Experimental results

CeB6 (cubic, Pm-3m, 7 atoms per cell) | experimental | cell volume V 70.94 Å³, or 10.13 Å³ per atom
Cs4PbBr6 (R-3c, hexagonal axes, 66 atoms per cell, 293 K, diffraction) | experimental | cell volume V 2821 Å³, or 42.74 Å³ per atom
SmAu2Si2 (ThCr2Si2 type, I4/mmm, 10 atoms per cell, X-ray powder diffraction) | experimental | cell volume V 184.6 Å³, or 18.46 Å³ per atom
MnTe (hexagonal, P63/mmc, Z = 2) | experimental | cell volume V 100.1 Å³, or 25.02 Å³ per atom